Computed values

formula, symmetry, system, lab value, functional, result
Bi1 Ca1 Cs1, #129, -, -, HSE06 with spin-orbit coupling, difference between the minimum direct gap and the fundamental gap (HSE06+SOC) 0.12 eV
Co1 Fe1 K1 O4, #9, -, -, r²SCAN, V/N 16 A^3/atom
Co1 H6 Mg2, #225, -, -, anisotropic Eliashberg theory in PBEsol, superconducting critical temperature Tc (anisotropic Migdal–Eliashberg) 18.4 K
Hg1 Mg1 S2, #115, -1% biaxial strain in the (001) plane, -, DFT-LDA, strain energy per atom 0.719 meV per atom; direction-averaged in-plane stress σip (positive for tension) -0.493 GPa
Cr3 La5 P1, #193, -, -, GGA-PBE, net magnetization 1.3 μ_B/atom
N2 Nb1 O2 Ta1, #2, -, -, r2SCANh, net magnetization 0.0 μ_B/atom
C2H4O2Se, P21, -, -, r2SCAN+D3, formation energy -0.4 eV per atom
AlB2-type scandium diboride, -, at 1.5 GPa, -, PET-MAD-S 1.6 (machine-learned potential), frequency of the lowest Γ-point optical mode (negative values denote imaginary frequencies) 428.9 cm^-1
cubic diamond (carbon), -, -, smallest direct gap = 7.3 eV (diamond), GGA-PBE, computed direct band gap 5.582 eV
Ni2PdO4, Cmmm, -, -, r2SCAN+U, density 6.40 g/cm^3
BaCdO2, P4/mmm, -, BaCdO2 (Pnma): volume = 16.86 Å³/atom (diffraction), PBE+D3, V/N 18 A^3/atom
K6Ni5Mn6O23, P-1, -, -, r2SCAN+U, density 4.03 g/cm^3